Within DFT (r2SCAN), hafnium disulfide (P$\bar{3}$m1, trigonal) is found to have a mean atomic volume of 23.6 A^3/atom. Hg2P3Cl (C2/c) (+1.6% uniaxial strain along [100], other dimensions held) was studied in HSE06@PBE, where its calculated direct gap E$_{g}$,dir equals 2.143 eV. Within DFT (PBEsol), ordered Sc$_{0.75}$In$_{0.25}$N (Pm$\bar{3}$m, cubic) is found to have a ΔE$_{f}$ of -1.72 eV/atom. Within DFT (r2SCAN), Np$_{2}$Cs$_{2}$F$_{11}$ (Cm, monoclinic) is found to have a theoretical density of 5.50 g/cm^3, an energy above the lowest-energy combination of other phases of 81 meV atom⁻¹ and an energy of cohesion of 4.89 eV/atom. wurtzite CdS (P63mc) (+1% biaxial strain in the (0001) plane) was studied in PBE+D3(BJ), where its strain energy per atom equals 1.339 meV atom⁻¹ and its average in-plane stress (σ$_{xx}$ + σ$_{yy}$)/2 (tensile > 0) equals 0.884 GPa. CdAg$_{2}$CaCl$_{6}$ (R$\bar{3}$, rhombohedral) was studied in r2SCAN+rVV10, where its magnetic moment equals 0.00 μ_B/atom. Within DFT (PBE), a (11$\bar{2}$0)-oriented surface of alpha-titanium (8.8 Å thick) (remark: doubtful) is found to have a DOS within ~0.2 eV of E$_{F}$ of 1.104 states/eV per atom. When CuGa2 (P4/mmm) is measured, the volume is 15.59 Å³/atom (diffraction). CuGa$_{2}$ (P$\bar{3}$m1, trigonal) was studied in DFT (r2SCAN), where its mean atomic volume equals 14.9 A^3/atom. Mn$_{3}$Se$_{4}$ (Fd$\bar{3}$m, cubic) was studied in r2SCAN+rVV10, where its mean atomic volume equals 21.9 A^3/atom. Within band alignment in G0W0 (on r2SCAN's bands), the (1-10) surface of V2Mo2O11 (P-1) is found to have an E$_{vac}$ − E$_{CBM}$ (G0W0, most stable face) of 6.12 eV. Within DFT (r2SCAN), Na5InO4 (Pmmn) is found to have a ΔE$_{f}$ of -1.56 eV/atom. Within PBEsol, at 300 K with vibrations, IrTh$_{2}$Ge$_{2}$ (C2/m, monoclinic) is found to have an atomic volume at 300 K with phonon contributions (PBEsol) of 22.28 A^3/atom. Rh$_{2}$Sb (Fm$\bar{3}$m, cubic) was studied in phonons alone in r2SCAN, at 300 K, where its r2SCAN electron mean free path at 300 K equals 22.3 nm. Within r2SCAN+rVV10, Y$_{2}$BaSi$_{2}$O$_{7}$F$_{2}$ (P$\bar{1}$, triclinic) is found to have a theoretical density of 4.70 g/cm^3, an energy above the lowest-energy combination of other phases of -10 meV atom⁻¹ and an energy of cohesion of 6.74 eV/atom. Experiment gives Zr2Si (C16 tetragonal, I4/mcm) a density of 5.96 g/cm³. Within DFT (r2SCAN), dizirconium silicide (Pnma, orthorhombic) (nonmagnetic calculation) is found to have a theoretical density of 5.87 g/cm^3, an energy of cohesion of 6.05 eV/atom and a DOS(E$_{F}$) of 0.869 per eV per atom. Na3ScIn2S6 (C2/m) was studied in DFT (PBEsol), where its theoretical density equals 3.626 g/cm^3, its mean nearest-neighbour (NN) spacing equals 2.669 angstrom, its unit cell dimension a equals 6.545 angstrom, its b equals 11.34 angstrom, its c-axis length equals 6.966 angstrom and its β angle of the conventional unit cell equals 108.3 °. A sheet of ordered In$_{0.5}$Ga$_{0.5}$Te (P6$_{3}$mc, hexagonal) (2 monolayers) was studied in r2SCAN+rVV10 (remark: doubtful), where its surface electron affinity equals 3.98 eV. Within rigid-ion Morse (force field), Mg$_{3}$CaO$_{4}$ (Pm$\bar{3}$m, cubic) is found to have a mean atomic volume of 10.9 A^3/atom. Within DFT (r2SCAN), BaIn2Te4 (Cccm) is found to have a theoretical density of 5.33 g/cm^3, an energy above the lowest-energy combination of other phases of -56 meV atom⁻¹ and an energy of cohesion of 3.26 eV/atom. Within DFT (r2SCAN), PdBa$_{9}$ (P2$_{1}$/m, monoclinic) is found to have a magnetic moment of 0.01 μ_B/atom. A sheet of InGaSeTe (Cm) (2 layers) was studied in PET-MAD-S 1.6+D3(BJ) (machine-learned potential), where its cleaving energy equals 0.25 J/m2. As measured, AgLaSb2 (P4/nmm) at ambient pressure has a highest zone-centre phonon of 151 cm⁻¹ (single crystal, 295 K, Raman). Within PET-OMAD-S (machine-learned potential), AgLaSb$_{2}$ (P4/nmm, tetragonal) (at p = 8 GPa) (remark: without LO-TO splitting) is found to have a highest optical phonon frequency at Γ of 183 cm^-1. Within HSE06+D3, ZrP$_{2}$S$_{6}$ (P4$_{2}$/m, tetragonal) is found to have a calculated minimum vertical gap between the valence and conduction bands of 2.84 eV, a theoretical density of 2.84 g/cm^3 and an energy above the lowest-energy combination of other phases of -5 meV atom⁻¹. Sc2Ru6C (Fm-3m) (wavelength: 633, thickness: 10) was studied in r2SCAN, from the optical spectrum, where its Drude plasma frequency equals 4.86 eV. Within LDA (VWN), AlBaGeH (P3m1, trigonal) ((0001)-plane biaxial strain: +2%, cell clamped out of plane) is found to have an electron effective mass of 0.24 m_e. Within the RPA on formation and cohesion (on PBEsol's orbitals), La2Pt2Bi (P4/mbm) is found to have a formation energy E$_{f}$ at the RPA level of -1.06 eV/atom. As measured, TiO2 (rutile, P42/mnm) has a highest zone-centre phonon of 826 cm⁻¹ (single crystal, B2g mode). Within DFT (PBEsol), titanium dioxide (Pnma, orthorhombic) (remark: without LO-TO splitting) is found to have a highest optical phonon frequency at Γ of 1007 cm^-1. Within DFT (r2SCAN), TlCdBa (P6$_{3}$/mmc, hexagonal) is found to have a theoretical density of 7.46 g/cm^3, an energy of cohesion of 2.16 eV/atom and a DOS(E$_{F}$) of 0.58 per eV per atom. TlLiO$_{2}$ (I4$_{1}$/amd, tetragonal) was studied in DFT (r2SCAN), where its mean atomic volume equals 12.0 A^3/atom. the NV⁻ defect with C(side) in 3C-SiC strained by (+2, +2, −2)% was studied in PBE (216 sites), where its D value equals 708.1 MHz, its transverse zero-field splitting E equals 228 MHz and its isotropic hyperfine coupling of ¹³C at C1 equals 47.5 MHz. Within DFT (PBE), NbMoCN (P4/mmm, tetragonal) is found to have a ΔE$_{f}$ of -0.37 eV/atom. Within DFT (r2SCAN), Sr2HgCd (P4/mmm) is found to have a magnetic moment of 0.00 μ_B/atom.